{"formula": "Li4Fe3V3W2O16", "sg": "P1", "xc": "r²SCAN+U", "convex hull distance ΔE_hull [meV atom⁻¹]": 43, "density [g/cc]": 5.48}
{"formula": "Mn₃O₂(BO₃)", "sg": "P2/m", "xc": "r²SCAN+U", "splitting between the top valence band and the next same-spin band [eV]": 0.00}
{"formula": "cubic MgS(100)/HfO₂(001) [Pbca], lattice match 2", "xc": "r²SCAN+rVV10 with HSE06 band edges", "VBO (film − the substrate) [eV]": 1.88, "CBO (film − the substrate) [eV]": -0.298}
{"formula": "SrAg₂SiSeS₃", "sg": "P1", "xc": "hybrid DFT (HSE06)", "calculated smallest direct gap [eV]": 1.97, "calculated band gap with SOC [eV]": 1.53}
{"formula": "shandite-type Pd₃Tl₂S₂", "case": "spin-orbit: if heavy", "xc": "Eliashberg theory (on r²SCAN's linear response, with PBEsol's spin-orbit correction)", "coherence length ξ of the defect-free superconductor from r2SCAN, with any correction for spin-orbit interaction [nm]": 1314, "product λ⟨ω²⟩ of EPC constant and mean square phonon frequency [meV²]": 94}
{"formula": "SrPtAs", "sg": "P6₃/mmc", "xc": "DFT (r2SCAN)", "remark": "without LO-TO splitting", "highest-frequency Γ mode without LO–TO splitting [cm^-1]": 209}
{"formula": "C₁₅H₇F₃N₂OS", "sg": "P1̄", "xc": "r²SCAN+rVV10", "electric field gradient V_zz at O [×10²¹ V/m²]": 17.7, "asymmetry parameter of the electric field gradient at O": 0.71, "magnitude of the O quadrupole coupling constant [MHz]": 10.9, "highest O NQR frequency [MHz]": 3.04, "electric field gradient V_zz at S [×10²¹ V/m²]": -28.5, "asymmetry parameter of the electric field gradient at S": 0.62}
{"formula": "C₂₄H₄₀N₂O₄", "sg": "P1̄", "xc": "r²SCAN+rVV10", "band-gap shift per unit pressure [meV/GPa]": -14.7, "calculated V(dE_g/dV) [eV]": 0.21, "calculated volume deformation potential of the minimum direct band gap [eV]": 0.21, "bulk modulus (K) [GPa]": 14.1}
{"formula": "Rb₄Th₂(P₂Se₆)₃", "sg": "P1̄", "case": "interstitial H atom", "xc": "r²SCAN+rVV10 with HSE06 band edges", "transition level (−/+) above E_v [eV]": 1.31, "transition level (−/+) below E_c [eV]": 1.03}
{"formula": "KNaGa₂Cl₈", "sg": "R3̄", "xc": "r²SCAN+rVV10 shifted to the HSE06 gap", "real part of the refractive index at 589 nm with the electric field perpendicular to c": 1.70, "n (E ∥ c, λ = 589 nm)": 1.69}
{"formula": "SrLaCuN₂", "sg": "Cmce", "xc": "DFT (r2SCAN)", "V/N [A^3/atom]": 17.9}
{"formula": "Nb₃V(PO₄)₆", "sg": "P1", "xc": "r²SCAN+U", "saturation magnetization [T]": 0.048}
{"formula": "YOF", "sg": "Pbca", "xc": "DFT (r2SCAN)", "Y 4d PDOS per atom integrated over occupied states": 1.1, "barycentre of the filled part of the Y 4d band referenced to the valence band edge E_v [eV]": -2.80, "O 2p PDOS per atom integrated over occupied states": 4.9, "barycentre of the filled part of the O 2p band referenced to the valence band edge E_v [eV]": -1.38, "F 2p PDOS per atom integrated over occupied states": 5.6, "barycentre of the filled part of the F 2p band referenced to the valence band edge E_v [eV]": -4.46}
{"formula": "KAg₂AlF₆", "sg": "R3̄", "case": "Cs-for-K substitution, 1 in 4", "xc": "HISS", "calculated widest DOS gap near the Fermi level E_F [eV]": 5.514, "calculated energy gap between occupied and unoccupied states [eV]": 5.514}
{"formula": "BaTaRuAs₂", "sg": "I4̄m2", "xc": "DFT (r2SCAN)", "barium 5d density of states at the Fermi energy per eV per barium atom": 0.30, "tantalum 5d density of states at the Fermi energy per eV per tantalum atom": 0.90, "ruthenium 4d density of states at the Fermi energy per eV per ruthenium atom": 0.96, "arsenic 4s density of states at the Fermi energy per eV per arsenic atom": 0.019, "arsenic 4p density of states at the Fermi energy per eV per arsenic atom": 0.20}
{"formula": "CrRh₃Pt₁₂", "sg": "P4/mmm", "xc": "r²SCAN+SOC", "magnetocrystalline anisotropy coefficient [MJ/m³]": -2.03, "magnetocrystalline anisotropy (MCA) [meV per magnetic atom]": -3.0}
{"formula": "Cs₂NiBi₂", "sg": "Cmcm", "xc": "hybrid DFT (HSE06)", "calculated E_gap [eV]": 0.96}
{"formula": "AgSb₃S₅", "sg": "C2/m", "xc": "DFT (r2SCAN)", "effective mass of holes in the b direction [mₑ]": 0.32, "hole effective mass at 2° from the a* axis [mₑ]": 0.45, "m_h at 2° to [001] [mₑ]": 0.73}
{"formula": "scandium(III) sulfide", "sg": "Fddd", "case": "Mn-for-Sc substitution, site 16g at 0.12 0.12 0.04", "xc": "r²SCAN with HSE06 band edges", "unpaired-electron count n_unp at a net charge of +1": 3, "unpaired-electron count n_unp at a net charge of 0": 4, "unpaired-electron count n_unp at a net charge of -1": 5}
{"formula": "Ba₅P₂O₂", "sg": "Fmmm", "xc": "r²SCAN+rVV10", "vibrational free energy at 50 K [meV atom⁻¹]": 25, "vibrational free energy at 100 K [meV atom⁻¹]": 18, "vibrational free energy at 200 K [meV atom⁻¹]": -8, "vibrational free energy at 298 K [meV atom⁻¹]": -45, "vibrational free energy at 600 K [meV atom⁻¹]": -202, "vibrational free energy at 1000 K [meV atom⁻¹]": -470}
{"formula": "hexagonal tungsten disilicide", "sg": "P6₂22", "case": "+1% uniaxial strain along [0001]", "measured": "WSi2 (hexagonal, P6222): band gap 0.4 eV (film, resistivity vs temperature)", "xc": "hybrid DFT (HSE06)", "calculated E_gap [eV]": 0.52}
{"formula": "CaY₄Mg₃Al₄Hf₄O₂₄", "sg": "I4̄", "xc": "PBEsol ΔSCF, scaled to measurement", "estimated energy of the first Ce³⁺ 4f–5d absorption band [eV]": 3.19}
{"formula": "Mg₆SbAsN₂", "sg": "Fm3̄m", "xc": "r²SCAN+rVV10", "V/N [A^3/atom]": 15.5}
{"formula": "face-centered cubic Au(111)/trigonal Pd₃P₂S₈(0001)", "xc": "r²SCAN+rVV10 with HSE06 band edges", "remark": "this method failed a lab check: a barrier's change between two metals on one substrate", "n-type SBH [eV]": 0.405, "p-type SBH [eV]": 2.12}
{"formula": "rhombohedral RbTmO₂(0001)/cubic BaSnO₃(110)", "xc": "r²SCAN+rVV10 with HSE06 band edges", "remark": "4f levels left out", "VBO (film − the substrate) [eV]": 2.47, "CBO (film − the substrate) [eV]": 5.00}
{"formula": "RhCu₂Sn", "sg": "C2/m", "xc": "vdW-DF-cx", "calculated E_gap [eV]": 0.00}
{"formula": "NaZn₄Sb₃", "sg": "P6₃/mmc", "xc": "DFT (r2SCAN)", "real part of the dielectric function at 633 nm": 18, "imaginary relative permittivity (2nk) at 633 nm": 5.8}
{"formula": "Rb₃Ac₂BiS₆", "sg": "C2/m", "case": "Ac monovacancy", "xc": "r²SCAN+rVV10 with HSE06 band edges", "remark": "further charges may be stable", "transition level (+/3+) above E_v [eV]": 0.83, "transition level (+/3+) below E_c [eV]": 2.93, "transition level (3−/+) above E_v [eV]": 1.28, "transition level (3−/+) below E_c [eV]": 2.48}
{"formula": "AgCu₂Al₃In", "sg": "Amm2", "xc": "mBEEF", "density of states within about 0.4 eV of the Fermi energy [states/eV per atom]": 0.352}
{"formula": "Ba2SrPbSe4", "sg": "P2/m", "xc": "DFT (PBEsol)", "calculated E_gap [eV]": 1.98}
{"formula": "AuSb₂S₂", "sg": "P2₁/m", "xc": "r²SCAN+SOC", "remark": "The undoped crystal's own electrons and holes change the coefficient by 10 μV/K or more up to 10²¹ per cm³ at 300 K, up to 10²¹ at 600 K and up to 10²¹ at 900 K, and the second set's often at heavier doping and lower temperature too. Those values hang on the overlap, and on giving electrons and holes the same relaxation time. r2SCAN can close a real gap. HSE06 gives these bands no gap", "thermoelectric power of the undoped crystal at 300 K [μV K⁻¹]": 4, "thermoelectric power of the undoped crystal at 600 K [μV K⁻¹]": 5, "thermoelectric power of the undoped crystal at 900 K [μV K⁻¹]": 6}
{"formula": "ScVGe", "sg": "P4/nmm", "xc": "DFT (r2SCAN)", "avg. Im ε_inter for λ from 800 to 2500 nm": 23}